1. orthorhombic NdPS in Pnma, no. 62, P vacancy: HSE06 (remark: 4f levels left out) (+/0) thermodynamic transition level above the valence band edge 0.28 eV, (+/0) thermodynamic transition level below the conduction band edge 0.49 eV, (0/−) thermodynamic transition level above the valence band edge 0.35 eV, (0/−) thermodynamic transition level below the conduction band edge 0.42 eV
2. Pm-3m VIr3(110)/Pna2_1 MgSiN2(010) interface: r2SCAN+rVV10 shortest nearest-neighbour distance across the interface 1.79 Å, potential step due to the interface dipole 0.61 eV
3. monoclinic ScGaO3 in C2/c, no. 15, free holes: HSE06+SOC 300 K Seebeck coefficient when doped to 1e+18 carriers per cubic centimeter 633 uV/K, 300 K Seebeck coefficient when doped to 1e+19 carriers per cubic centimeter 436 uV/K, 300 K Seebeck coefficient when doped to 1e+20 carriers per cubic centimeter 245 uV/K, 300 K Seebeck coefficient when doped to 1e+21 carriers per cubic centimeter 96 uV/K
4. orthorhombic EuYAuTe3 in Cmcm, no. 63: r2SCAN+rVV10 Eu-site V_zz -4.51 ×10²¹ V/m², EFG asymmetry parameter η at the Eu site 0.14, absolute value of the nuclear quadrupole coupling constant of europium 98.5 MHz, max. NQR freq. (Eu) 29.4 MHz, Y-site V_zz 2.28 ×10²¹ V/m², EFG asymmetry parameter η at the Y site 0.99
5. Nb3S4 in Pnnm, (210) surface: r2SCAN+rVV10 γ_surf 1.47 J m-2
6. orthorhombic PbSn in Pmna, no. 53: r2SCAN mean atomic volume 38.6 A^3/atom
7. orthorhombic ZnNiPt2O6 in Cmmm, no. 65, temperature: 300: Boltzmann equation in PET-MAD, on a structure that the potential relaxed and DFT didn't κ_C/(κ_P + κ_C) at 300 K (phonon BTE, ML potential) 1.04 %, 4ph share of the total scattering rate of heat-carrying phonons at 300 K (phonon BTE with an ML potential) 12.9 %, Λ_50 at 300 K (phonon BTE, MLIP) 87.2 nm, phonon thermal conductivity along a at 300 K from the BTE with MLIP force constants 20.13 W/(m·K), κ_lat along the b axis at 300 K from the phonon Boltzmann equation with a machine-learned potential 11.25 W/(m·K), MLIP-based BTE lattice thermal conductivity along c at 300 K 35.43 W/(m·K)
8. amorphous B50Mg40Si10 oxide: r2SCAN+rVV10 (remark: a learned potential made the glass) c_v (harmonic, 100 K) 0.314 kJ/(kg K), c_v (harmonic, 150 K) 0.497 kJ/(kg K), c_v (harmonic, 200 K) 0.650 kJ/(kg K), c_v (harmonic, 250 K) 0.776 kJ/(kg K), c_v (harmonic, 300 K) 0.881 kJ/(kg K), c_v (harmonic, 400 K) 1.04 kJ/(kg K)
9. Ca3MgMnO6 in R-3c: r2SCAN+U √⟨u²⟩ per Cartesian component for Ca at 298 K 0.072 Å, √⟨u²⟩ per Cartesian component for Mg at 298 K 0.072 Å, √⟨u²⟩ per Cartesian component for Mn at 298 K 0.055 Å, √⟨u²⟩ per Cartesian component for O at 298 K 0.077 Å
10. tetragonal NaBaNb2O6 in P4/mmm, no. 123: HSE06 incompressibility 197 GPa
11. monoclinic Hf10PtSb5 in C2, no. 5: r2SCAN electronic density of states near the Fermi level (within about 0.4 eV) 0.584 states/eV per atom
12. monoclinic La2CoGeO6 in P2_1/c, no. 14: r2SCAN+U √⟨u²⟩ per Cartesian component for La at 0 K 0.033 Å, √⟨u²⟩ per Cartesian component for Co at 0 K 0.038 Å, √⟨u²⟩ per Cartesian component for Ge at 0 K 0.032 Å, √⟨u²⟩ per Cartesian component for O at 0 K 0.057 Å
13. WMoTe4 in P-6m2, at 300 K: r2SCAN+rVV10 κ_L along a 25 W/(m·K), κ_ph ∥ b 25 W/(m·K), lattice thermal conductivity along [001] 1.7 W/(m·K)
14. triclinic FeRu2(CO)6Cl6·8H2O in P-1, no. 2: r2SCAN+U+rVV10 Fe local moment 3.51 Bohr magnetons
15. tetragonal PbGeS2 in P4/mmm, no. 123: PBEsol mean atomic volume 22.7 A^3/atom
16. monoclinic Ti(SO4)2 (titanium(IV) sulphate) in C2/m, no. 12: r2SCAN+rVV10 S–O nearest-neighbor distance 1.42 Å, Ti–O nearest-neighbor distance 1.95 Å
17. monoclinic Zn(IO3)2 (zinc iodate) in P2_1, no. 4: r2SCAN+rVV10 calculated density 5.38 g cm⁻³, energy relative to competing phases -85 meV atom⁻¹, cohesive energy per atom 3.09 eV per atom [measured: Zn(IO3)2 (phase not stated): density 5.063 g/cm³ (278 K)]
18. FeSiO3 in C2/c, (110) surface, ending in O over Fe: r2SCAN+U local magnetic moment of the topmost Fe atoms 3.30 Bohr magnetons
19. orthorhombic EuIn2 in Imma, no. 74: PBEsol mean atomic volume 26.7 A^3/atom [measured: EuIn2 (P63/mmc): volume 28.11 Å³/atom (diffraction)]
20. tetragonal PaPuO4 in I4_1/amd, no. 141: r2SCAN Pa–O nearest-neighbor distance 2.31 Å, Pu–O nearest-neighbor distance 2.41 Å
21. SrCaMgSbP in Cmc21: r2SCAN+rVV10 and r2SCAN (remark: signs depend on the cell's orientation) piezoelectric stress coefficient e15 -0.03 C/m2, piezoelectric stress coefficient e24 0.35 C/m2, piezoelectric stress coefficient e31 -0.21 C/m2, piezoelectric stress coefficient e32 0.66 C/m2, piezoelectric stress coefficient e33 -0.15 C/m2
22. CuHg2GaTe4 in I-42m, electrons: r2SCAN+SOC (remark: The undoped crystal's own electrons and holes change the coefficient by 10 μV/K or more up to 10¹⁸ per cm³ at 300 K, up to 10¹⁸ at 600 K and up to 10¹⁹ at 900 K, and the second set's often at heavier doping and lower temperature too. Those values hang on the gap, and on giving electrons and holes the same relaxation time. r2SCAN usually makes a gap too narrow) 600 K Seebeck coefficient when doped to 1e+18 carriers per cubic centimeter -81 uV/K, 600 K Seebeck coefficient when doped to 1e+19 carriers per cubic centimeter -81 uV/K
23. cubic Rb2LuCuCl6 in Fm-3m, no. 225: HSE06 theoretical smallest direct band-gap energy E_g,dir 4.78 eV, theoretical energy gap including spin-orbit interaction 4.47 eV
24. LuMoO4Cl in P-1, holes: r2SCAN+SOC 300 K Seebeck coefficient when doped to 1e+18 carriers per cubic centimeter 715 uV/K, 300 K Seebeck coefficient when doped to 1e+19 carriers per cubic centimeter 516 uV/K, 300 K Seebeck coefficient when doped to 1e+20 carriers per cubic centimeter 318 uV/K, 300 K Seebeck coefficient when doped to 1e+21 carriers per cubic centimeter 115 uV/K